## Ba$_{6}$AsS$_{4}$ in Cmcm, No. 63
r²SCAN+rVV10 results
field gradient Vzz (As): -8.61 ×10²¹ V/m²
field gradient's asymmetry (As): 0.63
quadrupole coupling size (As): 64.7 MHz
highest NQR line (As): 34.4 MHz

## TcO3F in P21/c
r²SCAN+rVV10 results
bulk modulus: 26 GPa

## Sr$_{3}$Pd$_{8}$Zn in R3m, No. 160
r2SCAN results
absorption of a small sphere in water (400 to 700 nm): 20 μm²/μm³
absorption of a small sphere in water (700 to 1350 nm): 4.9 μm²/μm³

## Cr$_{2}$IrC in P6$_{3}$/mmc, No. 194
r2SCAN results
states at Fermi level with spin-orbit coupling: 0.66 per eV per atom
cohesive energy with spin-orbit coupling: 5.31 eV/atom

## WSiO$_{5}$ in C2/c, No. 15, positive charge carriers (holes)
HSE06+SOC results
Seebeck coefficient at 900 K (doping 1e+18 per cm³): 819 μV/K
Seebeck coefficient at 900 K (doping 1e+19 per cm³): 621 μV/K
Seebeck coefficient at 900 K (doping 1e+20 per cm³): 423 μV/K
Seebeck coefficient at 900 K (doping 1e+21 per cm³): 226 μV/K

## Cd(CH4N2S)2(SCN)2·2H2O in P-1, electrons
HSE06+SOC results
Seebeck coefficient at 600 K (doping 1e+18 per cm³): -718 μV/K
Seebeck coefficient at 600 K (doping 1e+19 per cm³): -520 μV/K
Seebeck coefficient at 600 K (doping 1e+20 per cm³): -321 μV/K
Seebeck coefficient at 600 K (doping 1e+21 per cm³): -119 μV/K

## Zr$_{2}$GeO$_{6}$ in P2/c, No. 13
r2SCAN results
volume: 10.8 Å³ per atom

## MgBeSn$_{2}$P$_{4}$ in I$\bar{4}$, No. 82, Li on the Mg site, at the chemical potential limit most favorable to the defect
r²SCAN with HSE06 band edges results
formation energy with Fermi level in mid gap: 0.67 eV

## FrNaSO$_{4}$ in P2$_{1}$/m, No. 11
r2SCAN results
energy above hull: 15 meV/atom
density: 4.51 g/cm³
formation energy with spin-orbit coupling: -1.964 eV/atom

## SrGa$_{2}$O$_{4}$(10$\bar{1}$0) surface in P6$_{3}$, No. 173
r2SCAN results
surface energy: 1.29 J/m²

## Cs$_{2}$NaTbF$_{6}$ elpasolite
r²SCAN shifted to the HSE06 gap results
remark: 4f levels left out
refractive index at long wavelengths: 1.50
electronic permittivity: 2.25
refractive index at 589 nm: 1.51
Abbe number: 88
onset of direct absorption at 1 per μm: 9.24 eV
theoretical onset above band gap: 0.01 eV

## Co7CuNi2 in P3m1
MACE-MPA-0 (machine-learned potential) results
remark: without LO-TO splitting
highest zone-center phonon frequency: 268 cm⁻¹

## NaMgGaF$_{6}$ in P$\bar{3}$1c, No. 163
r²SCAN shifted to the HSE06 gap results
refractive index at long wavelengths: 1.38
electronic permittivity: 1.89
refractive index at 589 nm: 1.38
birefringence at long wavelengths: 0.015
birefringence at 589 nm: 0.015
Abbe number: 110

## SnS$_{2}$ in Fd$\bar{3}$m, No. 227
r2SCAN results
bulk over shear modulus: 1.49
longitudinal sound speed: 4.45 km/s
transverse sound speed: 2.65 km/s
mean sound speed: 2.93 km/s
Debye temperature: 304 K
minimum lattice thermal conductivity: 0.66 W/(m K)

## ZrMn$_{2}$As$_{2}$ in I4/mmm, No. 139
TPSS results
net magnetic moment: 1.05 μB per atom

## GePtO$_{4}$ in I4$_{1}$md, No. 109
r²SCAN-L results
mean electron effective mass: 0.46 electron masses

## ordered In$_{0.5}$Al$_{1.5}$Te$_{3}$ in P3$_{1}$, No. 144
G0W0@r²SCAN (with r²SCAN's spin-orbit coupling added) results
theoretical least direct gap by G0W0 with spin-orbit coupling: 2.03 eV
theoretical excess of the least direct gap over the band gap by G0W0 with spin-orbit coupling: 0.00 eV

## Ti2Cd in Fmmm
HSE06 results
volume: 18.2 Å³ per atom
observed: Ti2Cd (I4/mmm): volume = 18.36 Å³/atom (diffraction)

## MgScCu$_{3}$Ag in R3m, No. 160
optB86b-vdW results
remark: doubtful: it includes the strain energy of another functional's geometry
formation energy: -0.18 eV per atom

## In3Se4 in R-3m
r²SCAN+rVV10 results
interband ε2 (3 eV): 7.7
interband ε2 (5 eV): 9.4

## CeIr$_{3}$ in R$\bar{3}$m, No. 166
r2SCAN results
formation energy: -0.66 eV per atom

## 4H-SiC, Zn on the C site, 2b position, fractional coordinates 1/3, 2/3, 0.44
r²SCAN with HSE06 band edges results
remark: further charges may be stable
transition level above valence band (+1/0): 1.73 eV
transition level below conduction band (+1/0): 1.41 eV
transition level above valence band (0/-1): 2.38 eV
transition level below conduction band (0/-1): 0.76 eV
transition level above valence band (-1/-2): 2.88 eV
transition level below conduction band (-1/-2): 0.26 eV

## Ba$_{8}$RhZn$_{2}$ in C2/m, No. 12
r²SCAN+rVV10 results
electrons per atom (filled shells, Ba 5p): 6.0
band centre from the Fermi level (filled shells, Ba 5p): -14.43 eV
electrons per atom (filled shells, Rh 4d): 9.1
band centre from the Fermi level (filled shells, Rh 4d): -2.11 eV
electrons per atom (filled shells, Zn 3d): 10
band centre from the Fermi level (filled shells, Zn 3d): -7.36 eV

## NaMgVCl$_{6}$ in P$\bar{3}$1c, No. 163
r²SCAN+U results
nearest neighbours (V–Cl): 2.40 Å
nearest neighbours (Mg–Cl): 2.50 Å
nearest neighbours (Na–Cl): 2.81 Å

## Ti2Pt2GaSb in I-42d, holes
HSE06+SOC results
highest power factor over relaxation time (300 K): 13 ×10¹⁰ W/(m K² s)
highest power factor over relaxation time (600 K): 25 ×10¹⁰ W/(m K² s)
highest power factor over relaxation time (900 K): 31 ×10¹⁰ W/(m K² s)

## ordered Mg$_{0.5}$Hg$_{0.5}$Se$_{0.75}$Te$_{0.25}$ in P3m1, No. 156, (0001)-plane biaxial strain: +2%, cell clamped out of plane
GW (G0W0@HSE06) results
theoretical band gap: 0.96 eV

## In$_{2}$Te$_{2}$Se in Cc, No. 9, Se-on-Te antisite defect, Wyckoff position 4a at (0.15, 0.28, 0.9), chemical potentials most favourable to the defect
r²SCAN+rVV10 with HSE06 band edges results
formation energy with Fermi level in mid gap: 0.04 eV

## cuprite Cu$_{2}$O, complex formed by Cl on the O site and Zn on the Cu site
HSE06 results
remark: the host may rearrange around Cl_O–Zn_Cu(-2); shallow levels aren't counted
lowest stable charge: -2 e

## ordered Mg$_{0.5}$Cd$_{0.5}$Te in P$\bar{4}$m2, No. 115, vacant Mg site
r²SCAN+rVV10 with HSE06 band edges results
remark: further charges may be stable
emission width at 300 K (electron capture at charge -1): 0.34 eV

## Mg6GeO8 in Fm-3m, temperature: 300
Boltzmann equation in the hybrid HSE06 results
mean lattice thermal conductivity in HSE06 at 300 K: 13.8 W/(m K)
lattice thermal conductivity in its worst direction at 300 K by the Boltzmann equation in HSE06: 13.77 W/(m K)
ratio of the best direction's lattice thermal conductivity to the worst's at 300 K by the Boltzmann equation in HSE06: 1.00
mean width of the phonons, as a share of their frequency, at 300 K by the Boltzmann equation in HSE06: 1.26 %
share of the lattice thermal conductivity that is tunnelling between modes at 300 K by the Boltzmann equation in HSE06: 4.35 %

## SnTeSe$_{4}$ in P2/m, No. 10, positive charge carriers (holes)
HSE06+SOC results
Seebeck coefficient at 300 K (doping 1e+18 per cm³): 486 μV/K
Seebeck coefficient at 300 K (doping 1e+19 per cm³): 368 μV/K
Seebeck coefficient at 300 K (doping 1e+20 per cm³): 191 μV/K
Seebeck coefficient at 300 K (doping 1e+21 per cm³): 67 μV/K

## ScPd$_{2}$Al$_{2}$ in C2/m, No. 12
r2SCAN results
electrons per atom (filled shells, Sc 3d): 1.7
band centre from the Fermi level (filled shells, Sc 3d): -2.50 eV
electrons per atom (filled shells, Pd 4d): 9.3
band centre from the Fermi level (filled shells, Pd 4d): -3.96 eV
electrons per atom (filled shells, Al 3p): 2.3
band centre from the Fermi level (filled shells, Al 3p): -3.32 eV